Calculated properties

compound; symmetry; system; theory; remark; mean atomic volume [A^3/atom]; lab value
CrV2Cl6; P-1; -; r2SCAN+U+rVV10; -; 21.9; -
In₂SeSH₂; Pm; 2/2 SL; rev-vdW-DF2; -; 24.0; -
MoCr7; I4/mmm; +2% biaxial strain in the (001) plane; MACE-MPA-0 (machine-learned potential); -; 12.8; -
SrGa2B2N; I4/mmm; -; MS2; -; 13.4; -
HgMnMg₂Te₄; P3m1; -; hybrid DFT (HSE06); not the ground state; 33.9; -
HfZr5In6; Immm; -; DFT (r2SCAN); -; 21.8; -
Pt2In2Te5; P63/mmc; -; r2SCAN+rVV10; -; 26.3; -
VZnCsP₆O₁₈; P1; -; r2SCAN+U; -; 14.8; -
CmPtAs; P-6m2; -; DFT (r2SCAN); -; 21.1; -
fluorite-type tin dioxide; -; -; MACE-MPA-0 (machine-learned potential); -; 11.0; SnO2 (P42/mnm): volume = 11.97 Å³/atom (diffraction)
SmKSeS; R3m; -; r2SCAN+rVV10; -; 28.1; -
Ge₅SiC₂; Pm; -; DFT (r2SCAN); -; 17.1; -
Ir₇Ba₂O₁₈; P1̄; -; DFT (r2SCAN); -; 12.1; -
PtHgF6; R-3; -1.6% uniaxial strain along [0001]; hybrid DFT (HSE06); -; 15.1; -
Cr₂NbC₂; P3̄m1; -; DFT (PBEsol); -; 10.1; -
half-Heusler CoMnTe; -; -; DFT (r2SCAN); -; 16.6; -